DFT results

## Ge2V2O7 [C2/c], double counting: following, bands: r2scan, kelvin: 1200
r²SCAN+DMFT at 1200 K, paramagnetic results
paramagnetic DMFT band gap: 1.65 eV
largest long-time local moment (z component, paramagnetic DMFT): 1.95 Bohr magnetons
largest instantaneous local magnetic moment along one axis from DMFT: 2.14 Bohr magnetons

## triclinic C18H26N4NiO4 [P-1]
r²SCAN+rVV10 results
magnetic moment: 0.04 Bohr magnetons per atom

## TlScPuBr6 [P-31c]
r²SCAN+U results
valence band edge splitting ΔEv between spin channels: 3.12 eV
spin splitting between the conduction band edges: 0.22 eV

## LaYNiPd [Amm2], (011) surface, ending in half a plane of Y over La and, on the other side, ending in half a plane of Y over Pd
r2SCAN results
surface energy γ̄ (mean of top and bottom surfaces): 1.22 J/m²
mean surface stress (fxx + fyy)/2 (tension positive): 1.4 N/m

## monoclinic AuInS [P21/c], Vac_S, under the most favorable growth conditions for the defect
r²SCAN with HSE06 band edges results
remark: further charges may be stable
energy of defect formation with the Fermi level at the gap centre: 1.58 eV

## monoclinic La6O5N [C2/m]
r2SCAN results
elastic constant C11: 217 GPa
elastic constant C12: 84.5 GPa
elastic constant C13: 96.7 GPa
elastic constant C22: 218 GPa
elastic constant C23: 97.3 GPa
elastic constant C33: 204 GPa

## trigonal MnZn2As2 [P-3m1], double counting: fixed, bands: r2scan, kelvin: 600
r²SCAN+DMFT at 600 K with a fixed double counting results
percentage of magnetic-ion-derived states at the poorer edge of the DMFT gap Eg, reported as 0 if Eg is zero or set by a wide band: 20 %
average long-lived magnetic moment of the Mn atoms from DMFT: 4.42 Bohr magnetons

## tetragonal Sr4PdPt [P4/mmm]
r2SCAN results
average Sr Bader charge: 1.19 e
average Pd Bader charge: -2.28 e
average Pt Bader charge: -2.48 e

## trigonal CaLaPt2Zn2 [P-3m1], lattice parameters set to SrLaPt2Zn2 values
HSE06 results
theoretical bandgap energy: 0.00 eV

## CdC4N2H4Cl2 (2L)
r²SCAN+rVV10 results
work of separation: 0.321 J/m²
shear stiffness: 16.7 GPa/nm
interlayer distance between facing atomic planes: 1.965 Å

## tetragonal FeNi9Si2 [P4/mmm]
r2SCAN results
ρλ figure of merit along the worst transport axis: 30.9 ×10⁻¹⁶ Ω m²
transport spin polarization Pt: 64 %

## CdIn2GeAs4 [I-42m], holes
r²SCAN with spin–orbit coupling results
remark: The undoped crystal's own electrons and holes change the coefficient by 10 μV/K or more up to 10¹⁸ per cm³ at 300 K, up to 10¹⁹ at 600 K and up to 10¹⁹ at 900 K, and the second set's often at heavier doping and lower temperature too. Those values, of which some even have their sign reversed, hang on the gap, and on giving electrons and holes the same relaxation time. r2SCAN usually makes a gap too narrow. HSE06 gives these bands a gap of 0.44 eV
maximum power factor per unit relaxation time (PF/τ) for Seebeck magnitudes ≥ 100 μV/K at 300 K: 6.2 ×10¹⁰ W/(m K² s)
maximum power factor per unit relaxation time (PF/τ) for Seebeck magnitudes ≥ 100 μV/K at 600 K: 27 ×10¹⁰ W/(m K² s)

## tetragonal BaZr2Bi2 [I4/mmm]
r²SCAN+rVV10 results
number of electrons in occupied 6p states per Bi atom: 4.0
band center ε_6p − EF of occupied Bi states: -2.50 eV

## TiN(100)/monolayer PbI2 contact
r²SCAN+rVV10 with HSE06 band edges results
remark: this method failed a lab check: a barrier's change between two contacts, against spectra
p-type Schottky barrier height: 3.19 eV

## cubic perovskite BaNbO3
PET-MAD-S 1.6 (machine-learned potential) results
average volume per atom: 13.8 A^3/atom
experimental value: volume = 13.18 Å³/atom (diffraction)

## monoclinic Mn3Ga2O8 [C2/m], temp. 600 K
r²SCAN+U results
median vg (heat carriers, lowest-κ direction): 2.5 km s⁻¹
median relaxation time of heat-carrying phonons along the lowest-κ direction: 6.0 ps

## AgAuPbO2 [C2/c]
PBEsol results
hole conductivity effective mass (directional harmonic mean): 0.514 m₀
Voigt–Reuss–Hill shear modulus: 14.88 GPa
E_VRH: 40.94 GPa
Poisson's ratio (Voigt–Reuss–Hill average): 0.376
isotropic aggregate VP: 2.668 km s⁻¹

## GaAl3BAs5 [R3m], -0.75% biaxial strain in the (0001) plane
HSE06 results
theoretical bandgap energy: 0.94 eV

## tetragonal BaSr5Mg4 [P4/mmm]
r2SCAN results
logarithmic derivative of the magnetic moment with respect to volume: 1.65
modulus of hydrostatic compression: 16.3 GPa

## Ac2MgIr [Fm-3m]
r²SCAN+rVV10 results
G-modulus: 14 GPa
modulus of elasticity: 39 GPa

## L11 PtAg
r2SCAN results
interband ε2 at 0.5 eV: 28
interband ε2 at 0.75 eV: 23
interband ε2 at 1 eV: 29
interband ε2 at 1.25 eV: 23
interband ε2 at 1.5 eV: 18
interband ε2 at 2 eV: 14

## K3AgF7 [Cm]
r2SCAN results
volume magnetization μ0M: 0.063 T

## hexagonal ScZr2Ga6 [P6/mmm]
r2SCAN results
reflectance at 450 nm: 47 %
reflectance at 550 nm: 52 %
reflectance at 633 nm: 52 %
reflectance at 650 nm: 52 %

## HgZnSe2 [Pna21]
r²SCAN with spin–orbit coupling results
remark: The undoped crystal's own electrons and holes change the coefficient by 10 μV/K or more up to 10¹⁸ per cm³ at 600 K and up to 10¹⁹ at 900 K, and the second set's often at heavier doping and lower temperature too. Those values, of which some even have their sign reversed, hang on the gap, and on giving electrons and holes the same relaxation time. r2SCAN usually makes a gap too narrow. HSE06 gives these bands a gap of 0.97 eV
electrical conductivity per relaxation time σ/τ of the undoped material at 600 K: 0.039 ×10¹⁸ per Ω m s
electrical conductivity per relaxation time σ/τ of the undoped material at 900 K: 0.30 ×10¹⁸ per Ω m s

## monoclinic BiInS2 [P2]
r²SCAN+rVV10 results
average volume per atom: 25.0 A^3/atom

## orthorhombic V6W5Al [Immm]
r2SCAN results
interband ε2 at 0.5 eV: 88
interband ε2 at 0.75 eV: 69
interband ε2 at 1 eV: 63
interband ε2 at 1.25 eV: 52
interband ε2 at 1.5 eV: 39
interband ε2 at 2 eV: 25

## monoclinic BaFe(PO4)F2 [P21/c]
r²SCAN+U results
ratio of bulk to shear moduli (K/G): 1.96
P-wave velocity VP: 5.62 km s⁻¹
transverse sound velocity: 3.09 km s⁻¹
average speed of sound: 3.45 km s⁻¹
Debye temperature: 436 K
minimal lattice thermal conductivity (k_min): 1.2 W/(m·K)

## Sc2S3 [C2/m], electrons
r²SCAN with spin–orbit coupling results
S (300 K, doping 1e+18 cm⁻³): -512 μV K⁻¹
S (300 K, doping 1e+19 cm⁻³): -319 μV K⁻¹
S (300 K, doping 1e+20 cm⁻³): -149 μV K⁻¹
S (300 K, doping 1e+21 cm⁻³): -36 μV K⁻¹

## trigonal LuIn2GaN4 [P3m1]
r2SCAN results
effective mass of electrons: 0.14 m₀

## hexagonal Ta5S8 [P63/mmc]
r2SCAN results
average Ta Bader charge: 1.67 e
average S Bader charge: -1.04 e

## cubic BaPdGe [P213]
r2SCAN results
average volume per atom: 26.3 A^3/atom

## LaGa3Al [I4mm], (100) surface, 11.2 Å film
rMS-RPBEl results
vacuum work function: 3.65 eV